Formula; Symmetry; Case; Method; Remark; Result; expt.
francium cadmium chloride (FrCdCl3); #221; -; r2SCAN+rVV10 shifted to the HSE06 gap; -; "E_onset (direct absorption, α = 10/μm) 5.82 eV; α at 589 nm (direct transitions only) 0.00 per μm; photovoltaic efficiency limit of a 0.5 μm film from direct optical transitions 0.5 %"; -
barium strontium yttrium sulfide (BaSrY2S5); #11; -; r²SCAN; -; "ρ 3.86 g/cm^3; energy above the lowest-energy combination of other phases 78 meV per atom; cohesive energy of the solid 5.39 eV per atom"; -
K2Ag2SnSe4; P2/c; -; r2SCAN+rVV10; -; average volume per atom 27 Å3/atom; volume = 27.74 Å³/atom (diffraction)
BaSrCaWO6; #2; -; r²SCAN; without LO-TO splitting; highest Γ-point phonon frequency 822 1/cm; -
iron vanadium oxide (FeV2O6); #12; -; r2SCAN+U; -; "mean Fe Bader volume 9.7 Å3; mean V Bader volume 6.7 Å3; mean O Bader volume 13.1 Å3"; -
Y2Cu3Zn4 intermetallic; #69; -; r²SCAN; -; "abs. cross section per particle volume (small sphere in water, 400–700 nm) 16 μm²/μm³; abs. cross section per particle volume (small sphere in water, 700–1350 nm) 3.6 μm²/μm³"; -
rubidium thallium bromide (RbTlBr4); #88; (101)-oriented surface; r2SCAN+rVV10; -; γ_surf 0.2 J/m²; -
bismuth scandium indium oxide (BiScIn2O6); #146; -; r²SCAN; -; "computed direct gap Eg^dir 3.28 eV; computed band-gap energy (incl. SOC) 2.86 eV"; -
Pm-3n W(111) on P-3m1 Mg3Sb2(0001); -; -; r2SCAN+rVV10; -; "shortest distance across the interface 2.77 Å; interface dipole potential 1.66 eV"; -
Ta3Co7FeAl; P3m1; -; SOGGA; -; "density of states within about 0.4 eV of the Fermi energy 1.185 states/eV per atom; spin polarisation of the electronic states near the Fermi level -5.93 %; largest on-site spin moment 1.080 μB"; -
LiBa2CuP2; P-6m2; -; GGA-PBEsol; doubtful: the gap is so narrow that the bands may be inverted; harmonic average of the effective mass of holes over crystal directions 0.198 m₀; -
Cr3C2; Cmcm; +2.4% uniaxial strain along [010]; r²SCAN; -; "maximum distance from Cr to its first-shell neighbors 2.140 Å; average Poisson strain -0.642 %"; -
bcc Mo(100) deposited on cubic BaTe(100); -; -; r2SCAN+rVV10; this method failed a lab check: work of separation; W_sep 1.37 J/m²; -
tin tantalum oxide (SnTa2O6); #12; -; r²SCAN; -; "Pugh's ratio B/G 2.14; longitudinal sound velocity vL 4.72 km/s; transverse acoustic velocity 2.53 km/s; Debye-averaged speed of sound 2.83 km/s; Debye characteristic temperature 345 K; minimum lattice thermal conductivity κ_min 0.92 W/m·K"; -
calcium yttrium bismuth selenide (CaYBiSe4); #10; electrons; r2SCAN + SOC; -; "maximum power factor per unit relaxation time (PF/τ) at 300 K 8.8 ×10¹⁰ W/(m K² s); maximum power factor per unit relaxation time (PF/τ) at 600 K 19 ×10¹⁰ W/(m K² s); maximum power factor per unit relaxation time (PF/τ) at 900 K 28 ×10¹⁰ W/(m K² s)"; -
Rh2MnSb; I4/mmm; -; r²SCAN; -; "Im ε_inter at ħω = 0.5 eV 13; Im ε_inter at ħω = 0.75 eV 12; Im ε_inter at ħω = 1 eV 13; Im ε_inter at ħω = 1.25 eV 14; Im ε_inter at ħω = 1.5 eV 17; Im ε_inter at ħω = 2 eV 16"; -
silver indium fluoride (AgInF4); #14; -; r2SCAN shifted to the HSE06 gap; -; "computed absorption onset energy minus bandgap 0.90 eV; E_onset (direct absorption, α = 10/μm) 6.64 eV; α at 589 nm (direct transitions only) 0.00 per μm; photovoltaic efficiency limit of a 0.5 μm film from direct optical transitions 2.4 %"; -
Ca3Ir2Zn9 intermetallic; #71; -; r²SCAN; -; "free-carrier plasma frequency 3.77 eV; Fermi velocity vF (rms) 4.76 ×10⁵ m/s; ρ0λ product 17.9 ×10⁻¹⁶ Ω m²; lowest plasma frequency ωp 2.75 eV; ωp,max 4.89 eV; figure of merit ρλ along the optimal transport axis 11.3 ×10⁻¹⁶ Ω m²"; -
HgN2Br2; #12; -; r2SCAN+rVV10; -; electron band mass 1.40 m₀; -
ScTa6Ge; Pmmm; -; r²SCAN; -; "ρ 13.86 g/cm^3; energy above the lowest-energy combination of other phases 164 meV per atom; cohesive energy of the solid 7.05 eV per atom; total DOS at the Fermi energy 0.81 per eV per atom"; -
YAlSe2S; #62; -; evGW0 from r2SCAN; -; lowest direct quasiparticle bandgap at the evGW₀ level 3.10 eV; -
Co2NiPtAl4 intermetallic; #25; -; LDA; doubtful: it includes the strain energy of another functional's geometry; ΔHf -0.7 eV per atom; -
MgTaGe; -; (001) film, about 14 Å thick (on the ordered crystal's own axes), with Cd for the outermost Mg; optB88-vdW; -; E_vac − EF 4.6 eV; -
In3Ga3PAs5; #146; -; HSE; doubtful; computed band gap 0.5 eV; -